Values from experiment

ErAuSn (MgAgAs type, F-43m, 12 atoms per cell, X-ray powder diffraction) by measurement -> unit-cell volume 288.3 Å³
LiPd (Pm-3m, 2 atoms per cell, diffraction) by measurement -> unit-cell volume 26.62 Å³
MgHo2Se4 (normal spinel, Fd-3m, 56 atoms per cell, powder XRD) by measurement -> unit-cell volume 1541 Å³
As (Cmce, 8 atoms per cell, diffraction) by measurement -> unit-cell volume 179.5 Å³
B5H9 (P41, Z = 8, diffraction) by measurement -> unit-cell volume 1040 Å³
Cu2ZnGeSe4 (stannite, I-42m, 16 atoms per cell) by measurement -> unit-cell volume 349.3 Å³
CoFe2O4 (Fd-3m, 56 atoms per cell, 298 K, powder XRD) by measurement -> unit-cell volume 590.4 Å³
LaTl (CsCl type, Pm-3m, 2 atoms per cell) by measurement -> unit-cell volume 59.78 Å³
GdRh (CsCl type, Pm-3m, 2 atoms per cell) by measurement -> unit-cell volume 40.81 Å³
ZnPd2 (Pnma, Z = 4) by measurement -> unit-cell volume 169.4 Å³
TiS2 (P-3m1, Z = 1) by measurement -> unit-cell volume 57.19 Å³
CuH16Cl2O16 (P21/c, Z = 2, 273 K, diffraction) by measurement -> unit-cell volume 690.9 Å³
BPPb4O8 (P21/c, 56 atoms per cell, 296 K, diffraction) by measurement -> unit-cell volume 849.6 Å³
Ca2CrClO4 (Pbcm, Z = 4, diffraction) by measurement -> unit-cell volume 490 Å³
PrCoSi (PbFCl type, P4/nmm, 6 atoms per cell) by measurement -> unit-cell volume 112.9 Å³
Nb3In (A15, Pm-3n, Z = 2) by measurement -> unit-cell volume 149.1 Å³
CrS (P63/mmc, Z = 2, polycrystal, 295 K, X-ray powder diffraction) by measurement -> unit-cell volume 60.3 Å³
C7H9AuCl2N (C2/m, 80 atoms per cell, 298 K, diffraction) by measurement -> unit-cell volume 950.6 Å³
Na2CaMgP2O8 (P-3m1, 14 atoms per cell, diffraction) by measurement -> unit-cell volume 176.7 Å³
KF (Fm-3m, Z = 4) by measurement -> unit-cell volume 151.4 Å³
NdAl2Ge2 (P-3m1, 5 atoms per cell, diffraction) by measurement -> unit-cell volume 107.8 Å³
HoNi2Al3 (HoNi2.6Ga2.4 type, P6/mmm, 18 atoms per cell) by measurement -> unit-cell volume 285.5 Å³
Ca3(BO3)2 (takedaite, R-3c, hexagonal axes, 66 atoms per cell) by measurement -> unit-cell volume 765.7 Å³
C2H3 (P-1, 30 atoms per cell, 118 K, diffraction) by measurement -> unit-cell volume 242.9 Å³
Nb3Au (W3O type (cP8), Pm-3n, 8 atoms per cell, polycrystal, X-ray diffraction) by measurement -> unit-cell volume 140.8 Å³
SnO2 (P42/mnm, 6 atoms per cell, diffraction) by measurement -> unit-cell volume 71.51 Å³
MnO (Fm-3m, Z = 4, polycrystal, X-ray diffraction) by measurement -> unit-cell volume 87.71 Å³
K2Ag4S3 (C2/m, Z = 4, diffraction) by measurement -> unit-cell volume 821.5 Å³
MnSe (NaCl type, Fm-3m, 8 atoms per cell) by measurement -> unit-cell volume 162.4 Å³
Ag2Te2O7 (Imma, 44 atoms per cell) by measurement -> unit-cell volume 560.3 Å³
CuTi (B11, P4/nmm, Z = 2) by measurement -> unit-cell volume 57.63 Å³
K2C2H2N8O5 (Pnna, 76 atoms per cell, single crystal, 153 K, single-crystal X-ray diffraction) by measurement -> unit-cell volume 925.6 Å³